Measurements on AlCl3 (C2/m) find a volume of 22.09 Å³/atom (diffraction). Calculations on AlCl3 (space group C2/m) with r2SCAN meta-GGA yield a volume per atom of 23.4 Å³ per atom.

Calculations on N2Re (space group P21/c) with r2SCAN meta-GGA yield a volume per atom of 8.9 Å³ per atom.

Measurements on C5H6O2 (P21/c) at ambient pressure find a volume of 9.14 Å³/atom (163 K, diffraction). With PET-OMAD-S+D3(BJ) (machine-learned potential), we obtain for C5H6O2 (space group P21/c) (under 1.5 GPa) a volume per atom of 7.6 Å³ per atom.

With r2SCAN meta-GGA, we obtain for BiRhSe (space group P213) a volume per atom of 21.2 Å³ per atom.

With MS-PBEl, we obtain for MnAl (space group P4/mmm) (-1.5% uniaxial strain along [001]) a volume per atom of 13.2 Å³ per atom.

Calculations on BaPRb (space group F-43m) with PET-OMat-S (machine-learned potential) yield a volume per atom of 39.9 Å³ per atom.

Calculations on Pd2Te4Zr (space group Cmcm) with r2SCAN meta-GGA yield a volume per atom of 24.8 Å³ per atom.

When Ag2O4SiZn (Pc) is measured, the volume is 12.98 Å³/atom (diffraction). With HSE06 hybrid DFT, we obtain for Ag2O4SiZn (space group Pc) a volume per atom of 13.2 Å³ per atom.